DFT results

WSi [P4/nmm], uniaxial strain ∥ [100]: +1% by PET-OMAD-S (machine-learned potential) → lowest optical phonon at the zone centre (negative if imaginary) 161.4 cm⁻¹
PdNbS2 [P6_3/mmc] by r2SCAN meta-GGA → wavelength (dip in reflectance) 470 nm, reflectance (dip in reflectance) 31 %
K2Mn(SeO3)2 [R-3m] by r2SCAN+U → field gradient Vzz (K) -0.84 ×10²¹ V/m², field gradient's asymmetry (K) 0.00, quadrupole coupling size (K) 1.23 MHz, highest NQR line (K) 0.615 MHz, field gradient Vzz (Mn) -1.02 ×10²¹ V/m², field gradient's asymmetry (Mn) 0.01
ThAgLiRb2O4 [Cm] by DFT (PBEsol) (remark: without LO-TO splitting) → highest zone-center phonon frequency 607 cm⁻¹
MoNbFeO6 [P4_2nm] by r2SCAN+U → mean Bader charge (Fe) 1.55 e, mean Bader charge (Nb) 2.89 e, mean Bader charge (Mo) 2.69 e, mean Bader charge (O) -1.19 e
L12 Pt3Ag [Pm-3m], -1% uniaxial strain along [110] by r2SCAN meta-GGA → volume 16 Å³ per atom [experimental value: unstrained Pt3Ag (Pm-3m): volume 14.83 Å³/atom (diffraction)]
IrBa [P6_3/mmc] by r2SCAN+rVV10 → resistivity times mean free path along worst axis 143 ×10⁻¹⁶ Ω m², spin polarisation of current 17 %
AcHO [Pnma] by r2SCAN meta-GGA → volume 17 Å³ per atom
C10H6Br4Cl2CoN2 [P-4b2] by r2SCAN+rVV10 → energy above hull 264 meV/atom, cohesive energy 4.66 eV/atom, density 2.89 g/cm³
NiPtBi2O8 [P2/m] by PBEsol+DMFT → largest lasting moment of a d shell in the paramagnet 1.538 μB, largest instantaneous moment of a d shell 1.707 μB
cubic scandium sesquioxide, N-H pair (N_{O}–H_{i}) by HSE06 hybrid DFT (remark: N_O–H_i(+5) may not be converged) → transition level above valence band (+5/+3) 1.09 eV, transition level below conduction band (+5/+3) 4.61 eV
Zn4Ni3 [R-3m] by r2SCAN meta-GGA → mean Bader charge (Ni) -0.30 e, mean Bader charge (Zn) 0.23 e
LiErIn2Cl6 [P21/c] by r2SCAN+rVV10 shifted to the HSE06 gap → refractive index at long wavelengths 1.98, electronic permittivity 3.93, refractive index at 589 nm 2.05, birefringence at long wavelengths 0.011, birefringence at 589 nm 0.012, Abbe number 20
Co3Pt [Pmm2] by r2SCAN meta-GGA → states at Fermi level with spin-orbit coupling 0.68 per eV per atom, cohesive energy with spin-orbit coupling 4.80 eV/atom
hexagonal tungsten carbide (11-20)/rhombohedral nickel titanate (0001) by r2SCAN+rVV10 (remark: this method failed a lab check: work of separation) → work of separation 2.66 J/m²
crystalline TaAlN2 in contact with amorphous hafnium oxide, with 4.5 O/nm² at the interface by r2SCAN meta-GGA (remark: a learned potential made the glass) → work function of the parted electrode 5.975 eV
ErTl [Pm-3m] by r2SCAN meta-GGA → states at the Fermi level per eV per atom of its element (Er 5d) 1.03, states at the Fermi level per eV per atom of its element (Tl 6s) 0.058, states at the Fermi level per eV per atom of its element (Tl 6p) 0.27
WTeSe3I [P-1] by r2SCAN+rVV10 → energy above hull 47 meV/atom, cohesive energy 3.70 eV/atom, density 6.61 g/cm³, formation energy with spin-orbit coupling -0.276 eV/atom
Rh2BaGe2(103) surface [I4/mmm], top layer Rh, then Ge by r2SCAN meta-GGA → surface energy 1.0 J/m²
Ga2Cu2Te3Se [C2], temperature: 300 by Boltzmann equation in the hybrid HSE06 → mean lattice thermal conductivity at 300 K by the Boltzmann equation in HSE06 7.50 W/(m K), lattice thermal conductivity in its worst direction at 300 K by the Boltzmann equation in HSE06 7.11 W/(m K), ratio of the best direction's lattice thermal conductivity to the worst's at 300 K by the Boltzmann equation in HSE06 1.13, mean width of the phonons, as a share of their frequency, at 300 K by the Boltzmann equation in HSE06 1.54 %, share of the lattice thermal conductivity that is tunnelling between modes at 300 K by the Boltzmann equation in HSE06 1.13 %
Pt3Ni3Mo2 [Immm] by r2SCAN meta-GGA → field gradient's asymmetry (Mo) 0.09
Au2Mg9Ba [I4_1/amd] by r2SCAN meta-GGA → absorption of a small sphere in water (400 to 700 nm) 15 μm²/μm³, absorption of a small sphere in water (700 to 1350 nm) 3.5 μm²/μm³
Zn17Na2 [R-3m] by DFT (PBEsol) → density 6.53 g/cm³, states at Fermi level 0.27 per eV per atom
SnSr2S4 [Ama2], N at the S position, 4b (0.25, 0.07, 0.81) by r2SCAN+rVV10 with HSE06 band edges → transition level above valence band (0/-1) 1.48 eV, transition level below conduction band (0/-1) 2.13 eV
AgLi5Cl6 [C2/m] by r2SCAN meta-GGA → nearest neighbours (Li–Cl) 2.48 Å, nearest neighbours (Ag–Cl) 2.71 Å
AuCu4La2Ge3 [P-4m2] by r2SCAN meta-GGA → plasma frequency 4.22 eV, rms Fermi velocity 5.95 ×10⁵ m/s, resistivity times mean free path 18.6 ×10⁻¹⁶ Ω m², lowest plasma frequency 3.21 eV, highest plasma frequency 4.64 eV, resistivity times mean free path along best axis 15.9 ×10⁻¹⁶ Ω m²
Tl2HgBr2Cl2 [C2/m] by r2SCAN+rVV10 → energy above hull 39 meV/atom, cohesive energy 2.48 eV/atom, density 6.46 g/cm³, formation energy with spin-orbit coupling -0.846 eV/atom
kanonaite (AlMnSiO5) by r2SCAN+U → shear modulus 75 GPa, Young's modulus 191 GPa
Ni9Sr2Ge [Cmmm] by r2SCAN meta-GGA → mean Bader charge (Sr) 1.30 e, mean Bader charge (Ni) -0.26 e, mean Bader charge (Ge) -0.23 e
UY6O12 [R-3], free carriers (electrons) by r2SCAN with spin–orbit coupling (remark: The electrons are so heavy that they may hop rather than move in bands, which the calculation assumes) → Seebeck coefficient at 600 K (doping 1e+18 per cm³) -762 μV/K, Seebeck coefficient at 600 K (doping 1e+19 per cm³) -564 μV/K, Seebeck coefficient at 600 K (doping 1e+20 per cm³) -364 μV/K, Seebeck coefficient at 600 K (doping 1e+21 per cm³) -155 μV/K
Al3Cu2NiScY2 [Amm2] by r2SCAN meta-GGA → states at the Fermi level 0.76 per eV per atom
V2Pd3S8 [P-3m1], hole transport by r2SCAN with spin–orbit coupling (remark: The undoped crystal's own electrons and holes change the coefficient by 10 μV/K or more up to 10¹⁹ per cm³ at 900 K, and the second set's often at heavier doping and lower temperature too. Those values hang on the gap, and on giving electrons and holes the same relaxation time. r2SCAN usually makes a gap too narrow. HSE06 gives these bands a gap of 1.71 eV) → highest power factor over relaxation time (300 K) 15 ×10¹⁰ W/(m K² s), highest power factor over relaxation time (600 K) 29 ×10¹⁰ W/(m K² s), highest power factor over relaxation time (900 K) 36 ×10¹⁰ W/(m K² s)